Calculated properties

Crystal  Symmetry  System  Method  Remark  Result  observed
LiNiO₂ (lithium nickelate)  P1̄  -  r²SCAN  -  ΔHf -1.51 eV/atom  LiNiO2 (R-3m): formation enthalpy = -593.2 kJ/mol (powder, 298 K, high-temperature oxide melt drop solution calorimetry)
NaBiS₂ (sodium bismuth sulfide)  I4₁/amd  -  r2SCAN+rVV10  -  crystal density 5.34 g/cm³; energy above the convex hull of competing phases 22 meV atom⁻¹; energy of cohesion 3.33 eV/atom  -
CsPt₄Si₄  I422  -  r²SCAN  -  crystal density 10.03 g/cm³; energy above the convex hull of competing phases 11 meV atom⁻¹; energy of cohesion 5.33 eV/atom; total density of states (TDOS) at EF 0.14 per eV per atom  -
Sb₂O₃ (diantimony trioxide)  P6₃  -  PBE  -  ΔHf -1.26 eV/atom  Sb2O3 (phase not stated): formation enthalpy = -168.4 kcal/mol (298 K)
LaCu₂Si₂  I4/mmm  -  r2SCAN+rVV10  -  ΔHf -0.63 eV/atom  -
Cu₂MgTiO₄  C2/c  -  r²SCAN  -  atomic volume 11.3 Å3/atom  -
Sc₃CrO₆  R3̄  -  r²SCAN  -  ΔHf -3.51 eV/atom  -
SrAlSiH  P3m1  -  PET-OMat-S (machine-learned potential)  -  atomic volume 19.1 Å3/atom  -
BaCa₂TiO₅  I4/mcm  -  r2SCAN+U  -  calculated minimum direct energy gap 3.12 eV  -
SrLa₂FeO₅  I4/mcm  -  PBE  -  calculated electronic band gap 0.00 eV  -
K3GdO3  C2/m  -  r²SCAN  -  atomic volume 21.7 Å3/atom  -
TiNiP  Pnma  -  PBEsol  -  atomic volume 12.1 Å3/atom  -
MgZn₅O₆  P31m  -  PBEsol  -  cell parameter a 5.616 Å; unit-cell edge length c 5.209 Å; crystal density 5.219 g/cm³; mean nearest-neighbour distance 1.972 Å; average distance between Zn and its 4 nearest neighbours 1.976 Å  -
MnSnTe₅  I4̄  -  r2SCAN+rVV10  -  B0 21 GPa  -
Th₃Sb  I4̄  -  r²SCAN  -  net magnetic moment μ 0.00 μB per atom  -
BGaAl₂N₄  I4̄  -  PBEsol  -  atomic volume 9.4 Å3/atom  -
TeF₅  P1  -  the Bethe-Salpeter equation (on r2SCAN's bands)  -  BSE-calculated electron–hole binding energy of the lowest-lying spin-singlet exciton 2.299 eV; splitting between the lowest singlet and the lowest bright exciton 210 meV; total oscillator strength f_tot of the first bright exciton 0.48 per nm³; f_osc (first bright exciton, optimal polarization) 1.5 per nm³; E(S1) − E(T1) 1030.8 meV  -
normal spinel magnesium indium oxide  -  -  PBEsol  -  net magnetic moment μ 0.00 μB per atom  -
hexagonal close-packed tin  -  -  PBEsol  -  atomic volume 26.3 Å3/atom  Sn (I41/amd): volume = 27.06 Å³/atom (298 K, diffraction)
beta1-trinickel silicide  -  -  PBE  doubtful  density of states within about 0.2 eV of the Fermi energy 0.461 states/eV per atom  -
MnO2  Fd-3m  u: 9.0, double counting: following, kelvin: 600  PBEsol+DMFT at 600 K with U = 9 eV  -  minimum of the magnetic-ion character at the VBM and at the CBM (DMFT, 0 if gapless or if the gap is set by a wide band) 58 %  -
BaZnF₄ (barium zinc fluoride)  I4₁/a  -  r²SCAN  -  ΔHf -3.36 eV/atom  -
Nd2MgTiO6  P21/m  -  HSE06  4f levels left out  calculated electronic band gap 4.62 eV  -
half-Heusler LiCdAs  F-43m  -  r2SCAN+rVV10  -  ΔHf -0.57 eV/atom  -